Computed values

tungsten bronze K2LaNb5O15 by DFT-r2SCAN (remark: without LO-TO splitting) => maximum zone-center phonon frequency (no LO-TO splitting) 926 cm⁻¹
hcp Os, 3 GPa by PET-OMAD-S (machine-learned potential) (remark: without LO-TO splitting) => maximum zone-center phonon frequency (no LO-TO splitting) 227 cm⁻¹
RhO2 (P42/mnm), on the lattice of IrO2 by MACE-MPA-0 (machine-learned potential) (remark: without LO-TO splitting) => maximum zone-center phonon frequency (no LO-TO splitting) 608 cm⁻¹
hexagonal La2O3 (P-3m1) by DFT-PBEsol (remark: without LO-TO splitting) => maximum zone-center phonon frequency (no LO-TO splitting) 439 cm⁻¹; vs experiment: highest zone-centre phonon = 408 cm⁻¹ (single crystal, Raman spectroscopy)